Simulation summary

According to r2SCAN+U, monoclinic thulium nickelate has a bulk over shear modulus of 2.17, a longitudinal sound speed of 6.06 km/s, a transverse sound speed of 3.24 km/s, a mean sound speed of 3.62 km/s, a Debye temperature of 496 K and a minimum lattice thermal conductivity of 1.5 W/(m K).

At the r2SCAN+rVV10 level, the (301) CuSbSe surface in Pnma shows a work function of 4.8 eV.

According to r²SCAN, iron monosilicide in Pnma (elements: metals) has an energy of the cheapest swap of two unlike atoms of 2.37 eV.

According to optB88-vdW, W5GeSi9 in I4mm has a density of states within about 0.4 eV of the Fermi level of 0.146 states/eV per atom.

According to r2SCAN+U+rVV10, CaCo2Mn4O12 in C2 has a calculated band gap of 2.1 eV.

At the r²SCAN level, the (100) BaNb8O14 surface in Pbam (terminated by 3 O, with O beneath, from the bulk band edges) shows a surface electron affinity of 5.2 eV.

At the r2SCAN+rVV10 level, BaIn2Se4 in Cccm shows a bulk modulus of 30 GPa.

At the r2SCAN+rVV10 level, Tl2ZnGeTe4 in I-42m shows a field gradient Vzz (Ge) of 0.30 ×10²¹ V/m², a field gradient's asymmetry (Ge) of 0.00, a quadrupole coupling size (Ge) of 1.43 MHz, a highest NQR line (Ge) of 0.238 MHz, a field gradient Vzz (Te) of 44.3 ×10²¹ V/m² and a field gradient's asymmetry (Te) of 0.35.

According to r²SCAN, La4RuSn2 in C2/m has a field gradient Vzz (Ru) of 12.6 ×10²¹ V/m², a field gradient's asymmetry (Ru) of 0.84, a quadrupole coupling size (Ru) of 140 MHz, a highest NQR line (Ru) of 38.0 MHz, a field gradient Vzz (Sn) of 20.6 ×10²¹ V/m² and a field gradient's asymmetry (Sn) of 0.06.

According to r²SCAN, Ba4PtIn in P2_1/m has a states at the Fermi level per eV per atom of its element (Ba 5d) of 0.83, a states at the Fermi level per eV per atom of its element (Pt 5d) of 0.11, a states at the Fermi level per eV per atom of its element (In 5s) of 0.047 and a states at the Fermi level per eV per atom of its element (In 5p) of 0.92.

At the r²SCAN level, Sc2MnZn16 in R3m shows an electrons per atom (filled shells, Sc 3d) of 2.3, a band centre from the Fermi level (filled shells, Sc 3d) of -1.56 eV, an electrons per atom (filled shells, Mn 3d) of 5.7, a band centre from the Fermi level (filled shells, Mn 3d) of -3.32 eV, an electrons per atom (filled shells, Zn 3d) of 10 and a band centre from the Fermi level (filled shells, Zn 3d) of -7.84 eV.

According to OFR2, MoPt in Pmma (uniaxially strained by +1% along [001]) has a density of states within about 0.2 eV of the Fermi level of 0.695 states/eV per atom, a mean Fermi velocity of 3.850 10⁵ m/s, an energy relative to the unstrained cell of 1.740 meV/atom and a uniaxial stress, positive in tension of 4.067 GPa.

At the vdW-DF-C09 level, BaSrCa2Pt in P2/m shows a density of states within about 0.4 eV of the Fermi level of 0.703 states/eV per atom.

According to AM05, HfTe in P-6m2 has a density of states within about 0.2 eV of the Fermi level of 0.129 states/eV per atom.

According to r²SCAN, Ti2RhPtAl2 in P-6m2 has an electrons per atom (filled shells, Ti 3d) of 2.9, a band centre from the Fermi level (filled shells, Ti 3d) of -1.95 eV, an electrons per atom (filled shells, Rh 4d) of 8.4, a band centre from the Fermi level (filled shells, Rh 4d) of -3.01 eV, an electrons per atom (filled shells, Pt 5d) of 9.0 and a band centre from the Fermi level (filled shells, Pt 5d) of -4.34 eV.

At the r2SCAN+U level, ilmenite CoMnO3 shows an effective density of valence states at 300 K of 4.2e+20 per cm³, a distance to the next valence band of its spin of 0.28 eV and a distance to the valence top of the other spin of 0.45 eV.

According to r²SCAN, the (150) FeCoB3 surface in Cmcm has a work function of 4.8 eV.

According to PBE0, CsLuZnF6 in Pnma has a calculated band gap of 8.2 eV.

According to r²SCAN, Ca3BN3 in P4/mmm has an electronic permittivity of 4.88, an ionic permittivity of 10.8, a refractive index of 2.21, a birefringence of 0.364, a reflectance below the gap of 0.142 and an electronic polarisability of 13.7 Å³ per formula unit.

At the r2SCAN+rVV10 level, Ga2SeS2 in I4_1md (for T = 300 K) shows a cubic forces at classical thermal displacements percent of harmonic of 18, a four phonon percent of heat carrying phonons scattering of 19 and a tunnelling percent of conductivity of 3.

At the r²SCAN level, Rb2Sc4O7 in P-31m shows a bulk modulus of 108 GPa.

At the vdW-DF2 level, Sr2IrNi in R3m shows a volume of 32 Å³/atom.

Experimentally, CdSe (P63mc) has a cohesive energy of 2.46 eV per atom (Born-Haber cycle) and a formation enthalpy of -144.4 kJ/mol (298 K, third-law analysis of optical vapour pressures and published emf data). At the the RPA on formation and cohesion (on r2SCAN's orbitals) level, wurtzite cadmium selenide shows a cohesive energy by the RPA of 2.42 eV per atom and a formation energy by the RPA of -0.73 eV per atom.

According to r2SCAN+rVV10 and r2SCAN, AgIn5Te8 in P-42m has a largest shear thickness coupling k2 of 1.2 %, a largest clamped film e31f of 0.18 C/m² and a largest harvesting figure of 0.3 GPa.